DFT results

Within mBEEF, MoPt4 (I4/m, tetragonal) (-0.5% isotropic strain within the (001) plane) is found to have a volume of 14.5 Å^3/atom.

Sr3InAlSn2 (Imm2) was studied in DFT (r2SCAN), where its volume equals 33.0 Å^3/atom.

Within r²SCAN+rVV10, Ca4Te3 (R-3m) is found to have a volume of 34.5 Å^3/atom.

Within HSE06+D3, xenon (Xe) (P63/mmc, hexagonal) (at 1.5 GPa) is found to have a volume of 51.3 Å^3/atom.

Mn2Pt5Al (Pbam, orthorhombic) was studied in DFT (r2SCAN), where its volume equals 14.8 Å^3/atom.

Within OFR2, MoAlB4 (P6/mmm, hexagonal) (-2.4% uniaxial strain parallel to [1-100]) is found to have a volume of 8.5 Å^3/atom.

Within r²SCAN+rVV10, Ag3AsSe4 (I-42m, tetragonal) is found to have a volume of 25.6 Å^3/atom.

TeSO4 (C2/c, monoclinic) was studied in r²SCAN+rVV10, where its volume equals 18.7 Å^3/atom.

Within r²SCAN+rVV10, CsCaTbCl6 (P312, trigonal) is found to have a volume of 35.2 Å^3/atom.

ScYTa2O8 (P2, monoclinic) was studied in hybrid DFT (HSE06), where its volume equals 12.2 Å^3/atom.

Within MACE-MPA-0 (machine-learned potential), SrAlB2O6 (R-3) (at 2 GPa) is found to have a volume of 11.2 Å^3/atom.

Within DFT (r2SCAN), La4AgO7 (C2/m, monoclinic) is found to have a volume of 15.8 Å^3/atom.

Within DFT (r2SCAN), BaCu2Au3 (P6/mmm) is found to have a volume of 20.0 Å^3/atom.

Ni2BeSi2 (P-3m1, trigonal) was studied in DFT-PBEsol, where its volume equals 11.2 Å^3/atom.

Within DFT (r2SCAN), MoAuAl2 (P4/mmm) is found to have a volume of 15.2 Å^3/atom.

Within DFT (r2SCAN), Pu7O12 (R-3, rhombohedral) is found to have a volume of 15.1 Å^3/atom.

Within DFT-PBEsol, BaSrZr3O8 (Cm, monoclinic) is found to have a volume of 15.7 Å^3/atom.

ZrTaSn (P4/nmm) was studied in DFT (r2SCAN), where its volume equals 21.1 Å^3/atom.

Within DFT (r2SCAN), ZrNi2Sb (P63/mmc, hexagonal) is found to have a volume of 15.8 Å^3/atom.

Within MACE-MPA-0 (machine-learned potential), NaLi3Ru4O8 (C2/m, monoclinic) is found to have a volume of 9.6 Å^3/atom.

Within PET-OMat-S (machine-learned potential), Rb2LiBi (Cmcm, orthorhombic) (-1% isotropic strain within the (001) plane) is found to have a volume of 42.2 Å^3/atom.

ZrCo4Sn6 (I-42m, tetragonal) was studied in DFT (r2SCAN), where its volume equals 18.3 Å^3/atom.

Ti2GeO6 (Ibam, orthorhombic) was studied in hybrid DFT (HSE06), where its volume equals 19.7 Å^3/atom.

Within DFT (r2SCAN), Ba2Sr6PdPt (Fm-3m) is found to have a volume of 46.0 Å^3/atom.

Within DFT (LDA), HfAgZn2 (Fm-3m) is found to have a volume of 15.2 Å^3/atom.

K2HfBr4Cl2 (C2/m) was studied in r²SCAN+rVV10, where its volume equals 30.1 Å^3/atom.

Ti2PtIn (P4/mmm, tetragonal) was studied in AM05, where its volume equals 16.6 Å^3/atom.

Within DFT (r2SCAN), Ba3AsCl3 (Pm-3m, cubic) is found to have a volume of 38.4 Å^3/atom.

beryllium silicon nitride (BeSiN2) (P3m1, trigonal) was studied in DFT-PBEsol, where its volume equals 8.5 Å^3/atom. In the lab, BeSiN2 (Pna21) shows a volume of 8.36 Å³/atom (diffraction).

Within r²SCAN+SOC, InB3As2Sb2 (P-4m2, tetragonal) is found to have a volume of 19.2 Å^3/atom.

C6H5NO3 (P21/m, monoclinic) (at 4 GPa) was studied in PET-OMAD-S+D3(BJ) (machine-learned potential), where its volume equals 8.0 Å^3/atom. Experimentally, C6H5NO3 (P21/m) at ambient pressure has a volume of 9.91 Å³/atom (125 K, diffraction).

Within DFT (r2SCAN), LiPt4 (P63/mmc, hexagonal) is found to have a volume of 20.9 Å^3/atom.